Simulation summary

- CoFeInV (F-43m): SevenNet-l3i5 (machine-learned potential) (remark: not the ground state) V/N 14 Å3/atom
- GeNi5S2 (I4/mmm): r2SCAN+rVV10 V/N 13 Å3/atom
- LaCrOS2 (Pnma): DFT-r2SCAN V/N 18 Å3/atom [measured: volume 17.41 Å³/atom (diffraction)]
- Ga2KMo6N9 (P-6c2): DFT-r2SCAN V/N 12 Å3/atom
- Ti25Pd27Sn26 (R3): DFT-r2SCAN V/N 20 Å3/atom
- Ce2Na3PaS6 (C2/m): DFT-r2SCAN V/N 24 Å3/atom
- AlCuSr2Zn6 (R-3m): DFT-r2SCAN V/N 21 Å3/atom
- AgY4Zn (P4/mmm): DFT-PBEsol V/N 25 Å3/atom
- C3Nb16Ni8 (R-3m): DFT-r2SCAN V/N 14 Å3/atom
- Nb5Sn6Ti5 (Amm2): DFT-r2SCAN V/N 19 Å3/atom
- C2PS3Sc6 (C2/m): DFT-r2SCAN V/N 16 Å3/atom
- Cs2K2CdAsP (R-3m), R-3m order with 0% unlike pairs: DFT-r2SCAN V/N 42 Å3/atom
- Mn2Te5V (Cc): r2SCAN+rVV10 V/N 26 Å3/atom
- CCoEr (P42/mmc): DFT-PBEsol V/N 14 Å3/atom
- Ag2AsF5O (Imm2), -1% biaxial strain parallel to (001): DFT-PBEsol V/N 17 Å3/atom
- GeSe (I4/m): DFT (LDA) V/N 26 Å3/atom [measured: GeSe (Pnma): volume 22.91 Å³/atom (diffraction)]
- Co2N (Pbcn): DFT-PBEsol V/N 9 Å3/atom [measured: Co2N (Pnnm): volume 9.52 Å³/atom (diffraction)]
- LaMn2AmO6 (Pmc21): r2SCAN+U V/N 12 Å3/atom
- orthorhombic LaInO3 (Pnma): DFT-HSE06 V/N 14 Å3/atom [measured: volume 13.97 Å³/atom (295 K, diffraction)]
- AgCu2SbTe4 (I-42m): r2SCAN+rVV10 V/N 29 Å3/atom
- AlBi2In (Fdd2): DFT-PBEsol V/N 35 Å3/atom
- CuFe2RuSi4Sr2 (C222): DFT-HSE06 (remark: doubtful) V/N 18 Å3/atom
- CSc6Sn2 (Fm-3m): DFT-PBEsol V/N 20 Å3/atom
- C2SiTi (P63mc), under 20 GPa: DFT-r2SCAN V/N 11 Å3/atom
- Ti3C2 (P-3m1): DFT-r2SCAN V/N 12 Å3/atom
- AuBa4Zn (P4/mmm): r2SCAN+rVV10 V/N 42 Å3/atom
- Br5ClNbRb2 (I4mm): r2SCAN+rVV10 V/N 32 Å3/atom
- BaO10Si3Y2 (P21/m): DFT-r2SCAN V/N 14 Å3/atom [measured: volume 13.51 Å³/atom (293 K, diffraction)]
- ZrPt3Zn2 (P-3m1): DFT-r2SCAN V/N 16 Å3/atom
- O6PbTa2 (Pm): DFT-r2SCAN V/N 14 Å3/atom
- C2Ge3Sn (Cm): DFT-PBEsol V/N 16 Å3/atom
- Bi4O7 (P-1), -1.5% biaxial strain parallel to (100): SevenNet-l3i5 (machine-learned potential) V/N 16 Å3/atom [measured: unstrained Bi4O7 (P-1): volume 15.47 Å³/atom (diffraction)]